Within SevenNet-l3i5 (machine-learned potential), MgCd2Sn [P4/mmm] (on the lattice of MgAg2Sn) (remark: without LO-TO splitting) is found to have a highest phonon wavenumber at q = 0 (without LO–TO splitting) of 208 cm-1.
Experimentally, unstrained GaN (P63mc) has a highest zone-centre phonon of 692 cm⁻¹ (300 K, inelastic x-ray scattering). Within HSE06, wurtzite GaN [#186] (applied [1-100]–[11-20] shear of +2.25%) (remark: without LO-TO splitting) is found to have a highest phonon wavenumber at q = 0 (without LO–TO splitting) of 708 cm-1.